Simulation summary

1. Tl2MnOsO6 in Fm-3m: r2SCAN+U ΔE_f -1.3 eV atom⁻¹
2. Rb2Np2O7 in Imma: r2SCAN+U ΔE_f -2.8 eV atom⁻¹ [lab value: Rb2Np2O7 (phase not stated): formation enthalpy = -2914 kJ/mol (298.15 K)]
3. GeBi2S4 in I-4m2: r2SCAN+rVV10 ΔE_f -0.3 eV atom⁻¹
4. Ca4Ir2Ni2AlGa in C2: MACE-MPA-0 (machine-learned potential) ΔE_f -0.5 eV atom⁻¹
5. GdPd3 in Pm-3m: BEEF-vdW ΔE_f -0.9 eV atom⁻¹ [lab value: formation enthalpy = -0.826 eV/atom (powder, direct synthesis calorimetry)]
6. Cs2TlNd3Te6 in C2/m: r2SCAN+rVV10 ΔE_f -1.5 eV atom⁻¹
7. YVS3 in C2/m: r2SCAN+rVV10 ΔE_f -1.7 eV atom⁻¹
8. In8GaSi in P1: hybrid DFT (HSE06) ΔE_f 0.1 eV atom⁻¹
9. La3CuSiS7 in P63: DFT (r2SCAN) ΔE_f -1.9 eV atom⁻¹
10. ordered SrRhGe0.5Si0.5 in P4mm: optB86b-vdW (remark: doubtful: it relaxed to a cell whose proportions differ from the given one's by over 8%) ΔE_f -0.7 eV atom⁻¹
11. BaNiHfS3 in Cmcm: DFT (r2SCAN) ΔE_f -1.7 eV atom⁻¹
12. gamma-titanium monoaluminide in P4/mmm: PET-OMat-S (machine-learned potential) ΔE_f -0.4 eV atom⁻¹ [lab value: formation enthalpy = -72.7 kJ/mol]
13. Sr3CaBi2O9 in P-1: DFT (r2SCAN) ΔE_f -2.2 eV atom⁻¹
14. ordered Ba0.75Sr2.25AlO4F in P422: DFT (r2SCAN) ΔE_f -3.4 eV atom⁻¹
15. Ca3YAl8 in P3m1: DFT (r2SCAN) ΔE_f -0.4 eV atom⁻¹
16. CaY2Au3 in P4/mmm: rSCAN ΔE_f -0.9 eV atom⁻¹